Computed values

- Pb5S2Se2Te (R3m): LDA (remark: doubtful: the gap is so narrow that the bands may be crossed or inverted) computed smallest direct gap 0.135 eV
- Zn2Cd3SeTe4 (Cm): evGW0@r2SCAN computed smallest direct gap 1.841 eV
- HfSSe (P3m1), (0001) biaxial strain, ε = -0.8%: HSE06+D3(BJ) computed smallest direct gap 1.721 eV, energy relative to the unstrained cell 1.649 meV/atom, mean in-plane stress, positive in tension -1.411 GPa
- SrSnZr2O6 (R3): HSE06 computed smallest direct gap 4.194 eV, hole mass (harmonic mean over directions) 1.116 m_e
- lithium iridium sulfide (LiIrS2) (P3m1): TASK computed smallest direct gap 1.994 eV
- MgHg3S3Se (11-20) surface (R3m), 10.4-Å-thick slab: HISS+SOC computed smallest direct gap 1.914 eV
- strontium orthostannate (P4_2/ncm), (001) biaxial strain, ε = +3.6%: r²SCAN computed smallest direct gap 3.280 eV [expt.: unstrained Sr2SnO4 (Cmce): optical gap = 4.6 eV (roughly, at an unstated temperature, by optical absorption)]
- InB4PSb4 (I-4): HSE06 computed smallest direct gap 1.731 eV
- Y3Ag4InTe8 (C2/m): HSE06 computed smallest direct gap 0.410 eV
- indium niobate (Pnc2): DD-PBE0 computed smallest direct gap 5.306 eV
- strontium aluminum vanadium oxide (Sr2AlVO6) (Fm-3m): HSE06 computed smallest direct gap 2.704 eV
- silicon (3 1 1) surface, 6.6 Å layer with hydrogen surface passivation: LDA computed smallest direct gap 1.778 eV [expt.: bulk Si (Fd-3m): smallest direct gap = 3.5 eV (298 K, at zone centre)]
- hexagonal close-packed argon: HSE06+D3 computed smallest direct gap 10.20 eV, shear modulus (Hill average) 1.27 GPa, Young's modulus (Hill average) 3.26 GPa, energy relative to the fcc structure 0.39 meV/atom, Poisson's ratio (Hill average) 0.286 [expt.: Ar (solid, Fm-3m): band gap = 14.16 eV (4.2 K, exciton absorption series limit), shear modulus = 1 GPa (76.8 K, Hill average of single-crystal elastic constants), Young's modulus = 3.5 GPa (0 K), Poisson's ratio = 0.25 (0 K, sonic)]
- Na2RuZnC6N6 (Fm-3m): LDA computed smallest direct gap 2.982 eV
- sodium magnesium aluminum selenide (NaMg2AlSe4) (I-42m): DD-PBE0 computed smallest direct gap 3.905 eV
- In7P4As3 (R3m): HSE06 computed smallest direct gap 0.768 eV
- YAgSeS (P3m1): HSE06 computed smallest direct gap 2.669 eV
- Ti2ZrS4Se2 (P3m1), (0001) biaxial strain, ε = +1%: r²SCAN computed smallest direct gap 0.227 eV
- Ga2TeSe (P6_3mc), (0001) biaxial strain, ε = +0.8%: HSE06@PBE computed smallest direct gap 0.886 eV [expt.: GaTe0.5Se0.5 (alloy, monoclinic, C2/m): band gap = 1.8 eV (nanostructure, photoluminescence)]
- Cd5Be2Se2Te5 (R3m): HSE06 computed smallest direct gap 1.418 eV
- Mg2ZrTiO6 (R3): HSE06 computed smallest direct gap 5.258 eV
- Ga2Al2Te5Se (Cm): r2SCAN+D3(BJ) computed smallest direct gap 1.154 eV
- AlBPSb (P3m1), +2% biaxial strain in the (0001) plane, other dimensions held: SCAN0 computed smallest direct gap 2.339 eV
- cadmium mercury zinc telluride (CdHgZn2Te4) (Cm), (001) biaxial strain, ε = +0.5%: PBEsol computed smallest direct gap 0.312 eV
- Ba4CaTe5 (I4/mmm), +0.8% biaxial strain in the (110) plane: rev-vdW-DF2 computed smallest direct gap 1.419 eV
- palladium tin selenide (PdSnSe4) (C2/m), two-dimensional structure, layer number N = 1: r²SCAN computed smallest direct gap 0.920 eV
- hafnium zirconium oxide (Hf3ZrO8) (P-4m2), under biaxial strain of -3% in the (001) plane, other dimensions fixed: LDA computed smallest direct gap 4.454 eV
- barium strontium lead telluride (BaSrPb2Te4) (P2/m): WC computed smallest direct gap 1.472 eV
- BaSn2O3 (C2/c), +2.25% shear strain between [001] and [010]: r²SCAN computed smallest direct gap 1.818 eV
- lanthanum orthoantimonate (I4_1/a): HSE06 computed smallest direct gap 4.680 eV
- Cu2CaGeSe4 (I-42m): HSE06 computed smallest direct gap 1.861 eV
- Mo3Se2S2Te2 (Cm), external pressure of 3 GPa: HSE06 computed smallest direct gap 1.554 eV, hole mass (harmonic mean over directions) 0.788 m_e